First-principles data

crystal	symmetry	system	theory	remark	result	measured
ordered Sn0.5Si0.5O2	Cmmm	fluorine replacing oxygen (next to 2 Si), doped with 6.25% fluorine and biaxially strained by +1% in the (001) plane (tetragonal {001})	GGA-PBEsol	-	lattice constant a 6.338 Å; lattice constant b 6.503 Å; lattice constant c 3.064 Å; mean distance from the doped site to its 2 nearest neighbours 1.989 Å; change in volume per atom 4.222 %	-
TiSr2GeO6	P4/mmm	-	r2SCAN meta-GGA	-	computed band gap 2.91 eV	-
HgSrSbH	P-3m1	-	GGA-PBEsol	-	density 7.40 g/cm³; states at Fermi level 0.00 per eV per atom	-
WSeS	P-3m1	-	r2SCAN+rVV10, without spin-orbit coupling, averaged at 300 K	-	mean hole mass 0.83 mₑ	-
Ir3Sc3SiP2	P-62m	-	r2SCAN meta-GGA	-	resistivity at 300 K of a square wire 8 nm wide in r2SCAN 18.7 μΩ cm	-
Ti3Sb	Pm-3n	-	DFT-LDA	-	magnetic moment 0.00 μB/atom	-
BeCd2Se3	I-4m2	-	DFT-LDA	-	formation energy -0.57 eV/atom	-
ordered W0.5Mo0.5S2	P-6m2	antimony replacing tungsten, site fraction 1/4	r2SCAN+D3(BJ)	-	substitution energy 5.69 eV	-
rock-salt HfC	-	-1% biaxial strain parallel to (110)	GGA-PBEsol	-	density of states within about 0.2 eV of the Fermi level 0.145 states/eV per atom; Drude plasma energy (mean over directions) 3.526 eV; resistivity times mean free path, ρλ (mean over directions) 27.32 10⁻¹⁶ Ω m²; energy relative to the unstrained cell 4.283 meV/atom; mean in-plane stress, positive in tension -5.749 GPa	-
LaSb5O12	R-3m	-	r2SCAN meta-GGA	without LO-TO splitting	highest zone-center phonon 806 cm-1	highest zone-centre phonon = 794 cm⁻¹ (powder, FTIR absorption)
RuIrAgMo	P3m1	-	GGA-PBE	-	volume 15.4 Å³/atom	-
SnNaTeI	P4/nmm	-	r2SCAN+rVV10	-	formation energy -0.86 eV/atom	-
D022 TiAl3	I4/mmm	-	r2SCAN meta-GGA	-	resistivity times mean free path, ρλ (mean over directions) 14.38 10⁻¹⁶ Ω m²; resistivity times mean free path, ρλ (in the basal plane) 14.04 10⁻¹⁶ Ω m²; resistivity times mean free path, ρλ (along c) 15.11 10⁻¹⁶ Ω m²; Poisson's ratio (Hill average) 0.172; longitudinal speed of sound in a polycrystal 8.459 km/s; transverse speed of sound in a polycrystal 5.324 km/s	Poisson's ratio = 0.16 (single crystal)
Hf2CeO6	Pca21	-	r2SCAN, of the electrons alone, at long wavelengths	-	refractive index 2.333; birefringence 0.032	-
KNi2P	P63/mmc	-	r2SCAN meta-GGA	-	density 4.14 g/cm³; cohesive energy 3.73 eV/atom; states at Fermi level 0.64 per eV per atom	-
LaAgPb2	P4/nmm	-	r2SCAN meta-GGA	-	volume 27.9 Å³/atom	-
MoSnS4	Pmmn	sheet, thickness 1 layer	PBE+D3(BJ)	-	cleavage energy 0.46 J/m2	-
Au2Be	I4/mmm	-	r2SCAN meta-GGA	-	bulk modulus 152 GPa	-
AgPd3	Pm-3m	-	GGA-PBEsol	doubtful	energy of mixing from Ag and Pd in the Fm-3m structure -21.81 meV/atom	-
AlInSe2Te	Cm	sheet, thickness 1 layer	PBE+D3(BJ)	doubtful	work function 5.25 eV	-
WReCo3Ni3	P-6m2	-	r2SCAN meta-GGA	-	shear modulus 100 GPa; Young's modulus 266 GPa	-
Ga3LiNa2I12	I-4	-	DD-RSH-CAM with spin-orbit coupling	-	computed band gap 4.85 eV	-
Y3CI3	P-31m	-	r2SCAN meta-GGA	-	energy above competing phases 51 meV/atom	-
C40 TaSi2	P6222	(0001) surface plane, 13.1 Å thick	vdW-DF-cx	doubtful: it includes the strain energy of another functional's geometry	surface energy 2.75 J/m2	-
NiCs2As2	Ibam	-	r2SCAN meta-GGA	-	density 4.54 g/cm³; energy above competing phases 173 meV/atom; cohesive energy 2.72 eV/atom; states at Fermi level 0.76 per eV per atom	-
Cu2Pt	P-3m1	-	EAM (force field)	-	volume 12.4 Å³/atom	-
Sn3PtPd5	P63/mcm	-	r2SCAN meta-GGA	-	density 11.93 g/cm³; energy above competing phases 66 meV/atom; cohesive energy 4.46 eV/atom; states at Fermi level 0.37 per eV per atom	-
Zn5Y	P6/mmm	-	PET-OMAD-S (machine-learned potential)	-	shear modulus (Hill average) 50.08 GPa; Young's modulus (Hill average) 126.3 GPa; elastic constant C11 142.2 GPa; elastic constant C12 56.11 GPa; elastic constant C13 58.02 GPa; elastic constant C33 167.4 GPa	-
MgKSb	P4/nmm	-	HSE06 hybrid DFT	-	computed band gap 1.87 eV	-
ThBiLu2O4	P4/mmm	-	r2SCAN+rVV10, from the optical spectrum	-	plasma energy of the free electrons 4.08 eV	-
ordered Na0.5Li2.5BN2	P-1	-	r2SCAN meta-GGA	-	bulk modulus 56 GPa; shear modulus 32 GPa; Young's modulus 80 GPa	-
MoS2:Ti (15% WS2, [Ti] = 10^19.7 cm⁻³, growth temperature 650 °C, anion share 0.7)	-	-	VASP (PBEsol with hybrid band edges)	-	log10 of the holes per cm³ 17.08; log10 of the solubility per cm³ 17.47	-